When Al3Sc2Gd3O12 garnet is calculated with an estimate of Ce³⁺'s light (PBEsol ΔSCF and a learned potential's force constants), the estimated Stokes shift of Ce³⁺ is 0.25 eV and the estimated width of each of Ce³⁺'s two emission bands at 300 K is 215 meV. When cubic ordered K0.5Li0.5Ba0.5Ca0.5H3 [F-43m, #216] is calculated with an estimate of Ce³⁺'s light (r2SCAN+U ΔSCF and a learned potential's force constants) (remark: in a strongly distorted host), the estimated Stokes shift of Ce³⁺ is 0.64 eV and the estimated width of each of Ce³⁺'s two emission bands at 300 K is 393 meV. When La2SiO5 [P21/c] is calculated with an estimate of Ce³⁺'s light (PBEsol ΔSCF and a learned potential's force constants), the estimated Stokes shift of Ce³⁺ is 0.14 eV and the estimated width of each of Ce³⁺'s two emission bands at 300 K is 153 meV. We ran an estimate of Ce³⁺'s light (PBEsol ΔSCF and a learned potential's force constants) on monoclinic yttrium oxysulfate [C2/c, #15] and found that its estimated Stokes shift of Ce³⁺ is 0.22 eV and its estimated width of each of Ce³⁺'s two emission bands at 300 K is 194 meV. We ran an estimate of Ce³⁺'s light (PBEsol ΔSCF and a learned potential's force constants) on Ca3Al2Si3O12 [Ia-3d] and found that its estimated Stokes shift of Ce³⁺ is 0.20 eV and its estimated width of each of Ce³⁺'s two emission bands at 300 K is 191 meV. When CaLuScO4 [Pnma] is calculated with an estimate of Ce³⁺'s light (PBEsol ΔSCF and a learned potential's force constants), the estimated Stokes shift of Ce³⁺ is 0.35 eV and the estimated width of each of Ce³⁺'s two emission bands at 300 K is 240 meV.